Simulation summary

Task: estimate the r2SCAN with HSE06 band edges result for a cobalt substitutional on indium (CoIn) in orthorhombic lanthanum indate (Pnma, orthorhombic).
Answer: transition level above valence band (0/-1) 2.19 eV and transition level below conduction band (0/-1) 2.11 eV

Q: What does r2SCAN+U give for BaYCuCoO5 (P4/nmm)?
A: The electron density of states mass is 2.2 m_e, the effective density of conduction states at 300 K is 8.3e+19 per cm³, the distance to the next conduction band of its spin is 0.00 eV, the hole mass is 0.92 m_e, the hole density of states mass is 3.6 m_e and the effective density of valence states at 300 K is 1.7e+20 per cm³.

Task: estimate the r²SCAN result for Sr3Au2Al7 (R-3m).
Answer: mean Bader basin volume (Sr) 19.2 Å³, mean Bader basin volume (Au) 30.6 Å³ and mean Bader basin volume (Al) 20.3 Å³

Task: estimate the r2SCAN + SOC result for Cd5TeS4 (R3m) (remark: The undoped crystal's own electrons and holes change the coefficient by 10 μV/K or more up to 10¹⁹ per cm³ at 300 K, up to 10¹⁹ at 600 K and up to 10²⁰ at 900 K, and the second set's often at heavier doping and lower temperature too. Those values, of which some even have their sign reversed, hang on the gap, and on giving electrons and holes the same relaxation time. r2SCAN can close a real gap. HSE06 gives these bands a gap of 0.31 eV).
Answer: undoped Seebeck coefficient (300 K) -24 μV/K, undoped Seebeck coefficient (600 K) -46 μV/K and undoped Seebeck coefficient (900 K) -59 μV/K

Q: What does HSE give for a random mixed crystal of GaAs0.636P0.364 (F-43m, cubic)?
A: The gaps to the conduction edge at other points (L) is 1.98 eV, the gaps to the conduction edge at other points (near k = (0.85, 0, 0)) is 2.07 eV and the gaps to the conduction edge at other points (near k = (0.35, 0.35, 0.35)) is 2.17 eV.

Task: estimate the r2SCAN + SOC result for ScVO2(SeO3)2 (P21/c, monoclinic).
Answer: valence spin splitting 0.00 meV, valence spin splitting coefficient α 0.00 eV Å, conduction spin splitting 0.00 meV and conduction spin splitting coefficient α 0.00 eV Å

Q: What does r²SCAN give for Ca2ScZrAs4 (P2/m)?
A: The shear modulus is 39.2 GPa, the Young's modulus is 99.4 GPa, the Poisson ratio is 0.27, the density is 4.61 g/cm³, the hydrostatic bulk modulus is 71.7 GPa and the universal anisotropy index is 1.2.

Q: What does r²SCAN give for Ta2V (I4/mmm, tetragonal)?
A: The elastic constant C13 is 160.6 GPa, the elastic constant C33 is 275.3 GPa, the elastic constant C44 is 52.27 GPa, the Poisson's ratio (Hill average) is 0.375, the longitudinal speed of sound in a polycrystal is 4.422 km/s and the transverse speed of sound in a polycrystal is 1.975 km/s.

Q: What does optB86b-vdW give for LiBa4SbTe3 (P3m1)?
A: The calculated band gap is 1.05 eV.

Q: What does GGA-PBEsol give for AuIn2 (I4/mcm)?
A: The volume is 21.7 Å³ per atom.
Experimentally, AuIn2 (Fm-3m) has a volume of 22.91 Å³/atom (diffraction).

Task: estimate the r2SCAN+U result for Rb2LiPuI5 (Cmc21, orthorhombic).
Answer: field gradient Vzz (Li) 0.089 ×10²¹ V/m², field gradient's asymmetry (Li) 0.45, quadrupole coupling size (Li) 0.086 MHz and highest NQR line (Li) 0.044 MHz

Q: What does HSE give for lithium triniobate (P21/c, monoclinic) (remark: doubtful: it includes the strain energy of another functional's geometry)?
A: The formation energy is -2.78 eV per atom.

Task: estimate the HSE result for Sr5Bi2Te2S6 (P-3m1, trigonal).
Answer: calculated least direct gap 1.77 eV

Q: What does r2SCAN with HSE06 band edges give for a crystalline Hf3MoC4 gate on a-Al2O3, interfacial oxygen 2 nm⁻² (remark: a learned potential made the glass; doubtful)?
A: The hole barrier is 2.953 eV.

Task: estimate the PBEsol+U result for EuCrTeO6 (P-31c, trigonal) (remark: without LO-TO splitting).
Answer: highest zone-center phonon frequency 715 cm⁻¹

Q: What does r2SCAN+rVV10 give for magnesium polonide (F-43m, cubic)?
A: The bulk modulus is 33 GPa.

Task: estimate the r2SCAN+U+rVV10 shifted to the HSE06 gap result for BaSn2VCl8 (P-1).
Answer: refractive index at 589 nm (at 51° from b) 2.03, refractive index at 589 nm (at 47° from b) 2.06 and refractive index at 589 nm (at 24° from c) 2.11

Task: estimate the r²SCAN result for LiSrGaN2 (C2/m, monoclinic) (at 300 K).
Answer: median free path (heat carriers) 45 nm, median speed (heat carriers) 3.2 km/s and median lifetime (heat carriers) 11 ps

Task: estimate the r2SCAN+rVV10 result for PbIn2PaBr8 (P2/m).
Answer: electron mass (at 9° from [10−1]) 6.4 m_e, electron mass (along b) 14 m_e and electron mass (at 5° from [101]) 30 m_e

Q: What does r²SCAN give for La2Pd4Ga3Al (P-4m2)?
A: The reflectance (450 nm) is 44 %, the reflectance (550 nm) is 58 %, the reflectance (633 nm) is 62 % and the reflectance (650 nm) is 62 %.

Q: What does r²SCAN give for Ba4CaZr5O15 (I-42m, tetragonal)?
A: The r2SCAN gap without the coupling is 3.89 eV.

Q: What does r²SCAN give for the (100) surface of Sc6Al2O (Fm-3m)?
A: The surface energy is 1.30 J/m².

Task: estimate the PBEsol, from the optical spectrum result for Ti2SbP (P63/mmc) (wavelength: 555, thickness: 200).
Answer: plasma energy of the free electrons 2.31 eV

Q: What does r²SCAN give for Ra4Cu2Sc2O9 (Fmmm, orthorhombic)?
A: The sizes of spin moments (with spin-orbit coupling, Cu) is 0.22 μB.